{"compound": "orthorhombic SnP4O11 (0 1 0) surface", "space_group": "No. 64", "system": "Sn termination above 2 O, from the bulk band edges", "method": "r2SCAN meta-GGA", "E_vac − E_CBM [eV]": 2.0}
{"compound": "AlB2-type hafnium diboride", "space_group": "No. 191", "method": "rSCAN", "volume per atom [A^3/atom]": 10, "expt.": "volume 9.90 Å³/atom (diffraction)"}
{"compound": "trigonal Li2ThP2", "space_group": "No. 164", "method": "r2SCAN meta-GGA", "heat of formation [eV per atom]": -1.2}
{"compound": "rhombohedral BaPd2Ag", "space_group": "No. 166", "method": "r2SCAN meta-GGA", "reflectance trough wavelength [nm]": 550, "reflectance at the dip [%]": 40}